Calculations on trirutile MgTa2O6 with HSE06 yield a calculated bandgap energy of 4.44 eV. In experiments on MgTa2O6 (P42/mnm), the band gap is 4.28 eV (absorption edge in optical transmission).

Calculations on MgNi2Ga (P4/mmm) with PBEsol yield a heat of formation of -0.32 eV atom⁻¹.

Calculations on the orthorhombic LiB3O5(210)/orthorhombic ZnGeN2(010) interface with r2SCAN+rVV10 yield a work of separation of 1.05 J m-2, a shortest interfacial contact distance of 1.42 Å and an interface dipole (ID) of 0.29 eV.

With HSE06, we obtain for a V_Si-S_Si pair in diamond cubic Si (remark: another spin is within 0.1 eV) a net spin moment at charge 0 of 0 Bohr magnetons.

Calculations on BiNbO4 (C2/c) (+2% (001) biaxial strain) with LC-ωPBE yield a min. optical phonon freq. at Γ (imag. as negative) of 30.91 1/cm.

Calculations on delta-Y2S3 with r2SCAN yield a lattice parameter a of 10.199 Å and a lattice constant c of 17.642 Å.

With r2SCAN+U, we obtain for FeScF5 (P2_1/c) a θ_CW of 1.1 K.

With r2SCAN, for the best-conducting or the mean polarisation, we obtain for LaNiGe2 (Cmcm) (remark: above a zero of ε1 at 1.77 eV that is too damped to count) an E_pl of the lowest plasmon mode (best-conducting or average polarization) of 14.96 eV.